First-principles data

## CuNi2Ru [P-6m2], (11-20) biaxial strain, ε∥ = +1%, ε⊥ = 0
DFT (PBEsol) results
softest optical mode frequency at q = 0 (negative if unstable): 93.08 cm^-1

## Er2CoGa8 [P4/mmm]
r2SCAN meta-GGA results
L* value: 84
a*: 0.00
CIELAB b*: 1
metric chroma C*ab: 1

## ZrMgO3 [R32]
a hybrid's calculation of manganese's light (HSE06 ΔSCF on r²SCAN+U's structure, scaled to measurement) results
Eem(Mn²⁺): 1.792 eV

## KSmP2S6 [P21], at 600 K
r2SCAN meta-GGA results
grain-interior phonon thermal conductivity parallel to a at 100 nm grain size: 0.64 W/m-K
phonon thermal conductivity in the b direction inside one 100 nm grain: 0.65 W/m-K
κL along c in a single 100 nm grain: 0.34 W/m-K

## C13H10CuN2O4 [P2_1]
r²SCAN+rVV10 results
net magnetization: 0.0 μ_B/atom

## Rh3IrPt4 [I4/mmm]
r2SCAN meta-GGA results
calculated band gap: 0.0 eV

## Zr6CO2 [P-31m]
r2SCAN meta-GGA results
remark: metallic, and in good metals electrons carry most of the heat
B/G: 2.44
longitudinal wave velocity: 6.18 km s⁻¹
vt: 3.18 km s⁻¹
average speed of sound: 3.56 km s⁻¹
ΘD: 419 K
κL,min: 1.1 W/m-K

## Zr3Si5C8 [P3m1]
HSE06 hybrid DFT results
calculated direct band gap: 1.445 eV

## Al4Sr [I4/mmm]
r2SCAN meta-GGA results
frequency of the highest phonon mode: 377 cm^-1
mean vibrational frequency: 206 cm^-1
Debye temperature θD from the average phonon frequency: 395 K
largest phonon DOS gap: 45 cm^-1
phonon zero-point energy EZP: 38.3 meV atom⁻¹
specific heat cv at 298 K: 0.580 kJ/(kg K)

## Ga2CuCa [Cmcm]
r2SCAN meta-GGA results
volume: 18 Å3/atom

## HgZn2S3 [Fdd2], S on Hg's site, in the growth that favours it most
r²SCAN with HSE06 band edges results
remark: further charges may be stable
defect formation energy E^f for a mid-gap Fermi level: 1.90 eV

## Ga3CoLa3Ge2 [P-62m]
r2SCAN meta-GGA results
E_form: -0.7 eV atom⁻¹

## SnZrLaKO6 [I-4], -1% (110) biaxial strain
DFT (PBEsol) results
elastic strain energy: 3.131 meV atom⁻¹
average of the two in-plane principal stresses (tension taken as positive): -3.535 GPa

## P4ON6 [Pnnm]
r2SCAN meta-GGA results
static dielectric constant κ: 7

## MoOBr3 [P21/c]
r²SCAN+U+rVV10 results
electron density-of-states effective mass: 5.3 m₀
Nc at 300 K: 3e+20 per cm³
energy of the next same-spin conduction band above the lowest conduction band: 0.07 eV
hole mass: 4.8 m₀
valence band DOS mass: 11 m₀
effective density of states at the valence band edge at 300 K: 8.6e+20 per cm³

## Zn3Ni3As4O16 [P2_1/c]
r²SCAN+U results
largest atomic magnetic moment: 1.70 μB
μ_0M_s: 0.00 T
energy gain of the FM state over the most stable alternative spin configuration: -2 meV per magnetic atom

## ZnCoTeO6 [P-31c]
r²SCAN+U results
E_form: -1.2 eV atom⁻¹

## Y5Si3 [P63/mcm], at 300 K
r2SCAN meta-GGA results
median mean free path of heat-carrying phonons: 58 nm
v_median of heat-carrying phonons: 3.4 km s⁻¹
median relaxation time of heat-carrying phonons: 15 ps

## Zr6RhSn2 [P-62m]
r2SCAN meta-GGA results
stiffness coefficient c11: 187 GPa
stiffness coefficient c12: 76.1 GPa
stiffness coefficient c13: 94.0 GPa
stiffness coefficient c33: 154 GPa
stiffness coefficient c44: 70.7 GPa

## RbLiHfO3 [Cmcm]
HSE06 hybrid DFT results
calculated lowest direct bandgap: 6.06 eV
calculated Eg^SOC: 5.75 eV
calculated spin-orbit-corrected direct band-gap energy: 6.05 eV

## W2O3I4 [P2/m]
r²SCAN+U+rVV10 results
volume: 26 Å3/atom

## ZnSiP2 [I-42d], temperature: 300, mass of: Si, mass: 65.4
Boltzmann equation in PET-MAD, on a structure that the potential relaxed and DFT didn't, with Si's mass set to 65.4 results
coherence fraction κC/κL at 300 K (MLIP, BTE, one element's mass changed): 1.00 %
Γ_4ph/Γ_total of heat-carrying modes (300 K, MLIP-based BTE, modified mass for one element): 8.0 %
mean free path Λ50 at which the normalized cumulative κ_lat reaches 0.5 (BTE with an ML potential, one element's mass modified, T = 300 K): 431.1 nm
lattice thermal conductivity along the a axis at 300 K from the Boltzmann transport equation using a machine learning interatomic potential, with the mass of one element altered: 35.43 W/m-K
κL along b at 300 K (BTE, MLIP, one element's mass modified): 35.43 W/m-K
c-axis lattice thermal conductivity κl at T = 300 K from Boltzmann transport with a machine-learning force field (MLFF) and a modified mass for one atomic species: 34.65 W/m-K

## Al2C3 [C2/m]
r2SCAN meta-GGA results
average distance from the Al site to its 6 nearest neighbors: 2.203 angstrom

## Cu2MgCa5 [Immm]
r2SCAN meta-GGA results
bulk modulus B0: 25 GPa

## SnCo2Sc [Fm-3m]
r2SCAN meta-GGA results
interband ε2 at 3 eV: 12
interband ε2 at 5 eV: 10

## SnMgBr6 [R-3], -1.5% (0001) biaxial strain
EV93 results
average high-frequency dielectric constant: 4.457
long-wavelength index of refraction (isotropic average): 2.111

## K3Sm3NpS8 [R-3m]
r²SCAN+rVV10 results
remark: 4f levels left out
energy above the ground-state hull: 15 meV atom⁻¹
crystal density: 4.16 g/cm³
total magnetic moment μ_tot excluding 4f electrons: 0.00 μB per formula unit

## ordered Rb0.5K1.5S [P-4m2]
MACE-MPA-0 (machine-learned potential) results
elastic stiffness c44: 7.04 GPa
Poisson's ratio (Voigt–Reuss–Hill average): 0.268
polycrystalline longitudinal sound velocity: 3.750 km s⁻¹
transverse elastic wave velocity in the polycrystal: 2.111 km s⁻¹
ΘD (elastic): 210.8 K

## AgAlMo8Nb4Ti2 [C2/m], uniaxial [100] strain of +1.6%
r2SCAN meta-GGA results
cell parameter a: 15.18 angstrom
cell length b: 4.489 angstrom
lattice constant c: 7.778 angstrom
crystal density: 8.720 g/cm³
average nearest-neighbor distance: 2.723 angstrom
d_min(Al–first shell): 2.762 angstrom

## C8H10N14O4 [P-1]
r²SCAN+rVV10 results
energy above the ground-state hull: 472 meV atom⁻¹
cohesive energy Ec: 4.50 eV atom⁻¹
crystal density: 1.78 g/cm³

## RhCoMg4La2 [Amm2]
r2SCAN meta-GGA results
mean atomic spin moment of cobalt including its induced spin density: 1.45 μB

## Ru7Ta [P-6m2]
linear response in r²SCAN results
electron-phonon coupling constant λ (r2SCAN): 0.74